Simulation summary

crystal	symmetry	case	theory	remark	result	experiment
SnBiSbTe4	R3m	free-standing 2D crystal, 2L	LDA	-	effective mass of electrons 0.10 m_e	-
rock-salt YC	-	-	r2SCAN	-	net magnetic moment μ 0.00 μB per atom	-
ScCuAsBr	P-3m1	-	r2SCAN	-	calculated V(dE_g/dV) 1.10 eV; calculated volume deformation potential of the minimum direct band gap 0.45 eV	-
Ru3Ga2Ge3	P-1	-	r2SCAN	-	atomic volume 15.1 Å3/atom	-
TaNb2Te4	P21/m	-	r2SCAN+rVV10	-	transport spin polarization (negative if minority spins dominate) 0.0 %; rms group velocity of electrons at the Fermi energy 2.51 10⁵ m/s; smallest principal plasma frequency 0.54 eV; ρλ product 44.6 10⁻¹⁶ Ω m²; (ρλ)_min (best transport axis) 16.9 10⁻¹⁶ Ω m²; ρλ figure of merit along the least favorable axis 347.3 10⁻¹⁶ Ω m²	-
CsSbF6	R-3m	-	r2SCAN	-	heat of formation -2.80 eV/atom	-
Rb2CuInBr6	R3	-	HSEsol	-	atomic volume 32.0 Å3/atom	-
Na3BaLaO4	P21/m	-	r2SCAN	-	density 4.39 g/cm³; cohesive energy per atom 4.60 eV/atom	-
Li15Zn2Si3	R-3m	-	PBE	-	atomic volume 15.2 Å3/atom	-
NbN	P63mc	-	PW91	doubtful: it includes the strain energy of another functional's geometry	total-energy difference E − E_P63/mmc 352.5 meV/atom	-
body-centered cubic Ta	-	(001) biaxial strain, ε = -0.75%	r2SCAN	-	room-temperature resistivity 14.1 μΩ·cm	unstrained Ta (Im-3m): resistivity 12.4 μΩ cm (bulk)
rock-salt NbC	-	(111) biaxial strain, ε = -0.8%	PBEsol	-	atomic volume 10.9 Å3/atom	unstrained NbC (Fm-3m): volume 11.16 Å³/atom (diffraction)